| compound | symmetry | method | result | measured |
|---|---|---|---|---|
| Y-Co-Al compound Y2Co3Al9 | Cmcm | r²SCAN | shear modulus 85 GPa; Young's modulus (Y) 206 GPa | - |
| Ca-Mg compound CaMg7 | P-6m2 | r²SCAN | shear modulus 10.9 GPa; Young's modulus (Y) 29.6 GPa; transverse contraction ratio 0.36; theoretical density 1.76 g cm⁻³; bulk modulus −V(∂P/∂V) 34.4 GPa; A_U 4.9 | - |
| rhombohedral bismuth iodide | R-3 | r2SCAN+rVV10 | shear modulus 6.9 GPa; Young's modulus (Y) 17.4 GPa; transverse contraction ratio 0.26; theoretical density 5.70 g cm⁻³; bulk modulus −V(∂P/∂V) 11.9 GPa; A_U 0.74 | density 5.778 g/cm³ (hexagonal, 288 K), bulk modulus 14 GPa (trigonal layered R-3, synchrotron XRD in diamond anvil cell) |
| Nb2Mn3Sn | P63/mmc | r²SCAN | shear modulus 81.8 GPa; Young's modulus (Y) 200 GPa; transverse contraction ratio 0.22; theoretical density 8.01 g cm⁻³; bulk modulus −V(∂P/∂V) 121 GPa; A_U 0.05 | - |
| Hg2CdSeS2 | Cmc21 | r2SCAN+rVV10 | shear modulus 13.6 GPa; Young's modulus (Y) 37.9 GPa; transverse contraction ratio 0.39; theoretical density 6.86 g cm⁻³; bulk modulus −V(∂P/∂V) 58.7 GPa; A_U 0.24 | - |
| Sc4Ga5Al | P4/m | r²SCAN | shear modulus 59.9 GPa; Young's modulus (Y) 147 GPa; transverse contraction ratio 0.23; theoretical density 4.98 g cm⁻³; bulk modulus −V(∂P/∂V) 89.6 GPa; A_U 0.31 | - |
| CaMgMn2O4 | R-3m | r²SCAN | shear modulus 72 GPa; Young's modulus (Y) 186 GPa | - |
| Y4SbAs2Se | P2/m | r2SCAN+rVV10 | shear modulus 52.7 GPa; Young's modulus (Y) 129 GPa; transverse contraction ratio 0.23; theoretical density 5.74 g cm⁻³; bulk modulus −V(∂P/∂V) 79.1 GPa; A_U 0.73 | - |
| Ba-Ni-Zn compound Ba2NiZn | R3m | r²SCAN | shear modulus 6 GPa; Young's modulus (Y) 17 GPa | - |
| TeS2 | P2/c | r2SCAN+D4 | shear modulus 9 GPa; Young's modulus (Y) 22 GPa | - |
| CaPtCuAl5 | Imm2 | r²SCAN | shear modulus 56.7 GPa; Young's modulus (Y) 141 GPa; transverse contraction ratio 0.25; theoretical density 5.09 g cm⁻³; bulk modulus −V(∂P/∂V) 92.1 GPa; A_U 0.07 | - |
| (PH4)Cl·3HF | P1 | r2SCAN+rVV10 | shear modulus 5 GPa; Young's modulus (Y) 14 GPa | - |
| Sc-Cu-Al compound ScCuAl | P-62m | r²SCAN | shear modulus 50.0 GPa; Young's modulus (Y) 129 GPa; transverse contraction ratio 0.29; theoretical density 4.55 g cm⁻³; bulk modulus −V(∂P/∂V) 104 GPa; A_U 5.7 | - |
| Ti2TaNbC4 (titanium tantalum niobium carbide) | P2/m | r²SCAN | shear modulus 217 GPa; Young's modulus (Y) 521 GPa; transverse contraction ratio 0.20; theoretical density 8.12 g cm⁻³; bulk modulus −V(∂P/∂V) 292 GPa; A_U 0.04 | - |
| Ti-Pd-Au compound Ti2Pd2Au | Cmcm | r²SCAN | shear modulus 57.1 GPa; Young's modulus (Y) 154 GPa; transverse contraction ratio 0.35; theoretical density 10.6 g cm⁻³; bulk modulus −V(∂P/∂V) 167 GPa; A_U 0.63 | - |
| BaMgPt2O6 | C2/m | r²SCAN | shear modulus 44 GPa; Young's modulus (Y) 113 GPa | - |
| TaFeGe (tantalum iron germanide) | P-62m | r²SCAN | shear modulus 93.2 GPa; Young's modulus (Y) 240 GPa; transverse contraction ratio 0.29; theoretical density 11.9 g cm⁻³; bulk modulus −V(∂P/∂V) 190 GPa; A_U 0.75 | - |
| CuMn4GaSe8 (copper manganese gallium selenide) | F-43m | r²SCAN | shear modulus 23 GPa; Young's modulus (Y) 61 GPa | - |
| sodium tetrahydroxyborate | P212121 | r²SCAN | shear modulus 18.6 GPa; Young's modulus (Y) 48.0 GPa; transverse contraction ratio 0.29; theoretical density 2.08 g cm⁻³; bulk modulus −V(∂P/∂V) 36.7 GPa; A_U 0.48 | NaB(OH)4 (triclinic, P-1): density 1.905 g/cm³ (298 K) |
| rhombohedral ZnPrPO | - | r²SCAN | shear modulus 55.6 GPa; Young's modulus (Y) 141 GPa; transverse contraction ratio 0.27; theoretical density 5.80 g cm⁻³; bulk modulus −V(∂P/∂V) 102 GPa; A_U 0.09 | - |
| ScInS3 | I41/amd | r2SCAN+rVV10 | shear modulus 24 GPa; Young's modulus (Y) 64 GPa | - |
| MnCaSbO6 | P-31c | r2SCAN+U | shear modulus 46.4 GPa; Young's modulus (Y) 122 GPa; transverse contraction ratio 0.32; theoretical density 4.62 g cm⁻³; bulk modulus −V(∂P/∂V) 98.7 GPa; A_U 0.72 | - |
| HfCo6Si4 (hafnium cobalt silicide) | P-6m2 | r²SCAN | shear modulus 119 GPa; Young's modulus (Y) 301 GPa; transverse contraction ratio 0.27; theoretical density 8.36 g cm⁻³; bulk modulus −V(∂P/∂V) 217 GPa; A_U 0.08 | - |
| Ag2BeSnTe4 | I-42m | r2SCAN+rVV10 | shear modulus 16.2 GPa; Young's modulus (Y) 43.6 GPa; transverse contraction ratio 0.35; theoretical density 5.95 g cm⁻³; bulk modulus −V(∂P/∂V) 48.3 GPa; A_U 0.86 | - |